First-principles data

compound & symmetry & case & theory & remark & result & experiment \\
\hline
NaLuS2 & C2/m & - & r²SCAN & - & average volume per atom 21.2 Å³/atom & NaLuS2 (R-3m): volume 21.69 Å³/atom (300 K, diffraction) \\
antiperovskite Ti3InC & Pm-3m & - & r²SCAN & - & logarithmic average phonon frequency ω_log in r2SCAN 21.8 meV; λ⟨ω²⟩ (r2SCAN) 236 meV²; thermodynamic critical field H_c at 0 K 0 mT & - \\
A15 Mo3Si & Pm-3n & - & a calculation of the electrons' pair interaction (RPA screening on LDA's bands, with Morel-Anderson retardation) & - & Coulomb pseudopotential μ* for a phonon energy of 25 meV 0.08 & - \\
CsNiCoF7 & P4mm & - & r²SCAN+U & - & formation energy -2.22 eV/atom & - \\
HgVO3 & P-1 & - & QSGW with the vertex & - & QP energy gap at the vertex-corrected QSGW level 3.23 eV; minimum vertical gap E_g,dir at the vertex-corrected QSGW level 3.54 eV & - \\
W2VN3 & P-6m2 & using the Nb2VN3 cell parameters & r²SCAN & - & phonon resistivity ρ_ph parallel to c at room temperature 25.75 μΩ cm; electron-phonon coupling constant λ 0.908; electronic mean free path ℓ at room temperature 2.816 nm & - \\
LaCo8Si5 & I4/mcm & - & r²SCAN & - & D_calc 7.14 g cm⁻³; formation energy with respect to competing phases 33 meV/atom; cohesive energy 5.06 eV/atom; DOS at E_F 0.35 per eV per atom & - \\
RhCuAl2 & Fm-3m & - & r²SCAN & without LO-TO splitting & ω_max(Γ) 315 cm^-1 & - \\